MnFe4Si3 in Im-3m | r2SCAN meta-GGA | E_form -0.25 eV atom⁻¹
BaSrNi4V4O16 in I-4c2 | r2SCAN+U | E_form -2.30 eV atom⁻¹
SeO2 in P42/mbc | PBE+D3 | E_form -0.72 eV atom⁻¹ [observed: formation enthalpy = -53.8 kcal/mol, or -0.778 eV/atom (298 K)]
ReCl2F6 in Pc | r2SCAN+rVV10 | E_form -1.85 eV atom⁻¹
BrCLaN2 in P21/m, no. 11 | AM05 | E_form -1.30 eV atom⁻¹
1T-CrTe2 in P-3m1 | RPBE | E_form -0.22 eV atom⁻¹
Ba3CrU2O9 in Cm | r2SCAN+U | E_form -3.27 eV atom⁻¹
Cl4Zr in P21/c, no. 14 | r2SCAN+rVV10 | E_form -2.14 eV atom⁻¹ [observed: Cl4Zr (P2/c): formation enthalpy = -980.5 kJ/mol (single crystal, 298 K)]
Nb2TaW3 in P4/mmm, no. 123 | DFT-LDA | E_form -0.08 eV atom⁻¹
GaLa2Zn in P4/mmm, no. 123 | r2SCAN meta-GGA | E_form -0.48 eV atom⁻¹
Ba4ClI2Rh in P2/m, no. 10 | r2SCAN+rVV10 | E_form -1.45 eV atom⁻¹
Ba4Cu2HgO10Tl2 in I4/mmm, no. 139 | r2SCAN+U | E_form -1.76 eV atom⁻¹
CoSiSm in P4/nmm, no. 129 | DFT (PBEsol) | E_form -0.68 eV atom⁻¹
CsH4TlZn in I4mm, no. 107 | PET-MAD-S 1.6 (machine-learned potential) | E_form 0.04 eV atom⁻¹
CuGaMg4 in I422, no. 97 | rSCAN (remark: doubtful: it includes the strain energy of another functional's geometry) | E_form -0.12 eV atom⁻¹
Ag2CdGeS2TeSe in P1 | PET-MAD-S 1.6 (machine-learned potential) | E_form -0.37 eV atom⁻¹
Pb3S2Se4Sn3 in P-3m1, no. 164 | LAK (remark: doubtful: it includes the strain energy of another functional's geometry) | E_form -0.52 eV atom⁻¹
MgZnO2 in P3m1 | DFT (PBEsol) | E_form -2.07 eV atom⁻¹
Cu2Ni3Se8 in C2/m, no. 12 | r2SCAN meta-GGA | E_form -0.24 eV atom⁻¹
Ag4AuSr in P-6m2, no. 187 | DFT (PBEsol) | E_form -0.26 eV atom⁻¹
AlCl4 in P-1, no. 2 | r2SCAN+rVV10 | E_form -1.47 eV atom⁻¹
O6Th2Zr in Immm, no. 71 | r2SCAN meta-GGA | E_form -3.95 eV atom⁻¹
AlTi3 in Pm-3n, no. 223 | r2SCAN meta-GGA | E_form -0.23 eV atom⁻¹ [observed: AlTi3 (P63/mmc): formation enthalpy = -96 kJ/mol]
As2O6Rb2Sr in C2/m, no. 12 | r2SCAN meta-GGA | E_form -2.00 eV atom⁻¹
Al5As4N in Imm2, no. 44 | vdW-DF-C09 | E_form -0.57 eV atom⁻¹
BaCuN in P42/mmc | r2SCAN+rVV10 | E_form -0.43 eV atom⁻¹
InSc2Te in P63/mmc, no. 194 | SG4 | E_form -0.71 eV atom⁻¹
Mg3NSb in Pm-3m, no. 221 | r2SCAN meta-GGA | E_form -0.76 eV atom⁻¹
LiO2Sc in P63/mmc, no. 194 | RPA@r2SCAN | E_form -3.10 eV atom⁻¹
CoFeGeMn in P42/mmc, no. 131 | revTPSS | E_form -0.27 eV atom⁻¹
baddeleyite-type FLuO | r2SCAN meta-GGA | E_form -4.15 eV atom⁻¹
C2SbSc4Te in P-6m2, no. 187 | vdW-DF2 | E_form -0.83 eV atom⁻¹